Calculated properties

compound  space group  system  theory  result  experiment
delafossite copper indium oxide  #166  temperature: 300  self-consistent phonons (a learned potential corrected by r2SCAN, on DFT's structure as the potential relaxed it when warm)  static frequency of the softest supercell mode at 300 K from SCPH with an r2SCAN-corrected MLIP 32 cm⁻¹; lowest static phonon frequency among unit-cell-doubling modes at 300 K from SCPH using an r²SCAN-corrected interatomic potential 32 cm⁻¹; static ω(Γ) of the lowest optical branch at T = 300 K (SCPH, ML potential corrected to r2SCAN) 123 cm⁻¹; static frequency of the lowest zone-center optical phonon, if polar, at 300 K (SCPH, r2SCAN-corrected potential) 123 cm⁻¹; anharmonicity measure σ at 300 K from SCPH with an r2SCAN-corrected potential 0.23; volume at 300 K from SCPH with an r2SCAN-corrected machine-learned potential 13.77 Å^3/atom  volume 13.60 Å³/atom (diffraction)
KBaVO₄  #62  temperature: 300  self-consistent phonons (a learned potential corrected by r2SCAN, on DFT's structure as the potential relaxed it when warm)  static frequency of the softest supercell mode at 300 K from SCPH with an r2SCAN-corrected MLIP 23 cm⁻¹; lowest static phonon frequency among unit-cell-doubling modes at 300 K from SCPH using an r²SCAN-corrected interatomic potential 23 cm⁻¹; static ω(Γ) of the lowest optical branch at T = 300 K (SCPH, ML potential corrected to r2SCAN) 35 cm⁻¹; anharmonicity score σ^A with quantum zero-point fluctuations at 300 K from SCPH using an r2SCAN-corrected machine-learned potential 0.23; volume at 300 K from SCPH with an r2SCAN-corrected machine-learned potential 17.28 Å^3/atom; vibrational free energy F_vib at T = 300 K (SCPH, r²SCAN-corrected ML potential) 16.3 meV per atom  volume 17.08 Å³/atom (diffraction)
CaLaO2I  Cmcm  temperature: 300  self-consistent phonons (a learned potential corrected by r2SCAN, on DFT's structure as the potential relaxed it when warm)  static frequency of the softest supercell mode at 300 K from SCPH with an r2SCAN-corrected MLIP 13 cm⁻¹; lowest static phonon frequency among unit-cell-doubling modes at 300 K from SCPH using an r²SCAN-corrected interatomic potential 18 cm⁻¹; static ω(Γ) of the lowest optical branch at T = 300 K (SCPH, ML potential corrected to r2SCAN) 38 cm⁻¹; static frequency of the lowest zone-center optical phonon, if polar, at 300 K (SCPH, r2SCAN-corrected potential) 38 cm⁻¹; volume at 300 K from SCPH with an r2SCAN-corrected machine-learned potential 23.63 Å^3/atom  -
K₂UTiO₆  #225  temperature: 300  self-consistent phonons (a learned potential corrected by r2SCAN, on DFT's structure as the potential relaxed it when warm)  static frequency of the softest supercell mode at 300 K from SCPH with an r2SCAN-corrected MLIP -80 cm⁻¹; lowest static phonon frequency among unit-cell-doubling modes at 300 K from SCPH using an r²SCAN-corrected interatomic potential -80 cm⁻¹; static ω(Γ) of the lowest optical branch at T = 300 K (SCPH, ML potential corrected to r2SCAN) 134 cm⁻¹; anharmonicity score σ^A with quantum zero-point fluctuations at 300 K from SCPH using an r2SCAN-corrected machine-learned potential 0.45; volume at 300 K from SCPH with an r2SCAN-corrected machine-learned potential 13.64 Å^3/atom; SCPH anharmonicity σ at T = 300 K excluding zero-point fluctuations (interatomic potential corrected to the r2SCAN level) 0.46  -